When Bi$_{3}$Y$_{5}$S in P6$_{3}$/mcm is calculated with r²SCAN+rVV10, the yttrium 4d occupation number per atom is 2.2, the band center ε_4d − E$_{F}$ of occupied Y states is -2.41 eV, the bismuth 6s occupation number per atom is 1.6, the band center ε_6s − E$_{F}$ of occupied Bi states is -11.54 eV, the bismuth 6p occupation number per atom is 3.7 and the band center ε_6p − E$_{F}$ of occupied Bi states is -3.13 eV.
We ran r2SCAN meta-GGA on the (10$\bar{1}$0) GaTa$_{2}$C MAX phase surface (terminated by half a layer of C over Ta$_{2}$Ga) and found that its mean tensile surface stress (τ$_{11}$ + τ$_{22}$)/2 is 1.4 N/m.
We ran r2SCAN meta-GGA on the (100) Ni$_{4}$HfP$_{2}$ surface in P4$_{2}$/mnm (terminated by Hf over Ni) and found that its workfunction is 3.73 eV.
When Zn$_{11}$Ca$_{2}$Ba in Immm is calculated with GGA-PBEsol, the ΔE$_{f}$ is -0.22 eV/atom.
We ran r2SCAN meta-GGA on Sr6NiPt in P-31c and found that its calculated band gap is 0.00 eV.
We ran r2SCAN meta-GGA on Ga$_{7}$Ag$_{2}$Sr$_{3}$ in R$\bar{3}$m and found that its absorption cross section per unit volume of a small sphere in water from 400 to 700 nm is 17 μm²/μm³ and its absorption cross section per unit volume of a small sphere in water from 700 to 1350 nm is 3.9 μm²/μm³.
When RhIrTiMg in F$\bar{4}$3m is calculated with DFT-LDA, the softest optical mode frequency at q = 0 (negative if unstable) is 187.4 1/cm.
We ran r2SCAN meta-GGA on HgCu$_{2}$O$_{2}$ in P4$_{3}$2$_{1}$2 and found that its ρ$_{calc}$ is 8.71 g/cm3, its energy above the convex hull of competing phases is 169 meV/atom and its crystal binding energy relative to isolated atoms is 3.23 eV/atom.
When SrYAgTeSe2 in Cmcm is calculated with r²SCAN+rVV10, the effective mass of electrons is 0.76 m₀.
When a randomly mixed alloy of Ni$_{1.25}$Mg$_{0.75}$V$_{2}$O$_{7}$ in P2$_{1}$/c is calculated with r²SCAN+U, the mixing energy per atom (ΔE$_{mix}$) is 0.1 meV/atom, the ρ$_{calc}$ is 4.02 g/cm3 and the excess volume relative to Vegard's law is -0.1 %.
We ran HISS on ordered Cd$_{0.6}$Hg$_{0.4}$S$_{0.2}$Te$_{0.8}$ in R3m and found that its calculated band gap is 0.95 eV.
When InNbTaC in P$\bar{6}$m2 is calculated with r2SCAN meta-GGA, the avg. Im ε$_{inter}$ for λ from 800 to 2500 nm is 26.
When AlBeZn$_{3}$AsS$_{4}$ in P1 is calculated with r2SCAN meta-GGA, the ρ$_{calc}$ is 3.79 g/cm3, the energy above the convex hull of competing phases is 38 meV/atom and the crystal binding energy relative to isolated atoms is 3.57 eV/atom.
When Zr on Sc's site in BaSc2Si3O10 in P21/m is calculated with r²SCAN with HSE06 band edges, the charge-state transition level (0/+) referenced to the VBM is 5.43 eV, the donor ionization energy (0/+) is 1.40 eV, the acceptor ionization energy (-/0) is 6.18 eV and the charge-state transition level (-/0) under the CBM is 0.65 eV.
We ran r2SCAN meta-GGA on Ru$_{2}$LaB$_{6}$ in Immm and found that its Re ε$_{r}$ at 633 nm wavelength is 0.92 and its ε$_{2}$ at 633 nm is 22.
When Hf3N4 (I-43d) is measured, the volume is 10.75 Å³/atom (diffraction). We ran r2SCAN meta-GGA on Hf$_{3}$N$_{4}$ in Fd$\bar{3}$m and found that its V/N is 13.2 A^3/atom.
We ran GGA-PBEsol on AlSc$_{2}$N in P6$_{3}$/mmc and found that its softest optical mode frequency at q = 0 (negative if unstable) is 82.12 1/cm, its 300 K lattice-scattering resistivity in the basal plane is 20.19 μΩ cm, its ρ$_{c}$ (phonon-limited, 300 K) is 86.76 μΩ cm, its λ$_{ep}$ is 0.439 and its mean free path l$_{e}$ of conduction electrons at 300 K is 4.902 nm.
When ordered Zr$_{0.75}$Ti$_{0.25}$OS in R3 is calculated with HSE06 hybrid DFT, the calculated direct gap E$_{g}$^dir is 3.13 eV and the calculated E$_{g}$ (with SOC) is 2.82 eV.
When PuPbK$_{2}$Se$_{4}$ in P2/m is calculated with HSE06 hybrid DFT, the calculated direct gap E$_{g}$^dir is 0.87 eV.
In experiments on Ta3Au (A15, Pm-3n) at ambient pressure, the band gap is 0 eV (a metal, no gap). When Ta3Au in Cmmm (at 8 GPa) is calculated with DFT-LDA, the calculated band gap is 0.00 eV.
When Ni$_{4}$Ta$_{3}$ in I4/mmm is calculated with r2SCAN meta-GGA, the ΔE$_{f}$ is -0.27 eV/atom.
We ran r2SCAN meta-GGA on RhPdPtSn in Pmmm and found that its principal EFG component V$_{zz}$ at the Rh site is -5.40 ×10²¹ V/m², its principal EFG component V$_{zz}$ at the Pd site is -4.84 ×10²¹ V/m², its η of the EFG at Pd is 0.15, its magnitude of C$_{Q}$(Pd) is 77.3 MHz and its max. NQR freq. (Pd) is 23.1 MHz.
When Ti3TaNi12 in P4/mmm is calculated with r2SCAN meta-GGA, the avg. Im ε$_{inter}$ for λ from 800 to 2500 nm is 22.
When the (001) TaZr$_{4}$N$_{4}$ surface in I4/m (6.9 Å thick layer) is calculated with rev-vdW-DF2 (remark: doubtful: it includes the strain energy of another functional's geometry), the surface energy σ is 1.92 J/m^2.
We ran SevenNet-0 (machine-learned potential) on InAl2As2P in P3m1 and found that its ΔE$_{f}$ is -0.41 eV/atom.
When ordered Mg$_{0.5}$Hg$_{0.5}$SiAs$_{2}$ in I$\bar{4}$ is calculated with HSE06 with spin–orbit coupling, the intrinsic thermopower at 900 K is -554 μV/K.
We ran r2SCAN meta-GGA on Fe7Co in I4/mmm and found that its ΔE$_{f}$ is -0.07 eV/atom.
We ran r2SCAN meta-GGA on Mn$_{8}$La$_{21}$C$_{12}$Sb$_{7}$ in Fm$\bar{3}$m and found that its interband imaginary permittivity ε″ at 0.5 eV is 21, its interband imaginary permittivity ε″ at 0.75 eV is 22, its interband imaginary permittivity ε″ at 1 eV is 22, its interband imaginary permittivity ε″ at 1.25 eV is 21, its interband imaginary permittivity ε″ at 1.5 eV is 13 and its interband imaginary permittivity ε″ at 2 eV is 11.
When AlBiSr$_{2}$S$_{5}$ in Cmc2$_{1}$ (T = 600 K) is calculated with r2SCAN meta-GGA, the phonon frequency below which 50% of the heat is carried for a grain size of 100 nm is 46 1/cm and the phonon frequency below which 90% of the heat is carried for a grain size of 100 nm is 296 1/cm.
We ran HSE12s on Pt$_{5}$Pd$_{3}$Cr$_{2}$ in Pm (opposite spins on successive (001) layers) (remark: doubtful) and found that its energy relative to the FM-initialized state is -23.48 meV per Cr atom.
We ran r2SCAN meta-GGA on In$_{3}$AuLa$_{2}$ in Pmm2 and found that its stiffness matrix element C$_{11}$ is 65.0 GPa, its stiffness matrix element C$_{12}$ is 43.3 GPa, its stiffness matrix element C$_{13}$ is 42.0 GPa, its stiffness matrix element C$_{22}$ is 131 GPa, its stiffness matrix element C$_{23}$ is 48.6 GPa and its stiffness matrix element C$_{33}$ is 134 GPa.
When LaPt3P in P4mm is calculated with r2SCAN meta-GGA, the interband imaginary permittivity ε″ at 3 eV is 13 and the interband imaginary permittivity ε″ at 5 eV is 8.1.